Calculated properties

| formula | space group | case | theory | result | lab value |
|---|---|---|---|---|---|
| GeSiO$_{4}$ | C2, monoclinic | (001) facet, 12.7 Å thick film | PBEsol | mean nearest-neighbour (NN) spacing 1.658 angstrom; film thickness (nucleus to nucleus) 12.61 angstrom; closest atom–atom distance 1.628 angstrom | - |
| FeAs$_{2}$ (iron diarsenide) | I4/mcm, tetragonal | spin-unpolarized | r²SCAN | mean atomic volume 14 Å3/atom | FeAs2 (Pnnm): volume = 15.19 Å³/atom (diffraction) |
| huntite-type yttrium gallium borate | - | - | DD-r2SCANH with spin-orbit coupling | DD-r²SCANH direct–fundamental gap difference E$_{g}$,dir − E$_{g}$ 0.28 eV | - |
| hexagonal vanadium diboride | - | pressurized to 10 GPa | PBEsol | DOS within ~0.2 eV of E$_{F}$ 0.373 states/eV per atom; mean Fermi velocity ⟨v$_{F}$⟩ 5.271 10⁵ m/s; isotropic shear modulus μ (Hill approximation) 279.0 GPa; E$_{VRH}$ 656.5 GPa; elastic constant C$_{11}$ 776.2 GPa; elastic constant C$_{12}$ 147.0 GPa | VB2 (P6/mmm) at ambient pressure: Young's modulus = 510 GPa |